Calculated properties

Y$_{2}$PdAg (space group P4/mmm) by OFR2 → average volume per atom 22.0 A^3/atom
CaPd$_{6}$Bi (space group P4/mmm) by r2SCAN meta-GGA (remark: metallic, and in good metals electrons carry most of the heat) → K/μ 2.87, longitudinal sound velocity 4.13 km s⁻¹, transverse elastic wave velocity v$_{t}$ 2.02 km s⁻¹, mean sound speed 2.26 km s⁻¹, Debye temp. 262 K, κ$_{min}$ 0.68 W/m·K
SnTe (space group P213) by HSEsol → average volume per atom 31.3 A^3/atom [experiment: SnTe (Fm-3m): volume 31.55 Å³/atom (diffraction)]
AgAl(SeO$_{3}$)$_{2}$ (space group Pna2$_{1}$) by r2SCAN meta-GGA → nearest-neighbour Se–O distance 1.69 angstrom, nearest-neighbour Al–O distance 1.88 angstrom, nearest-neighbour Ag–O distance 2.41 angstrom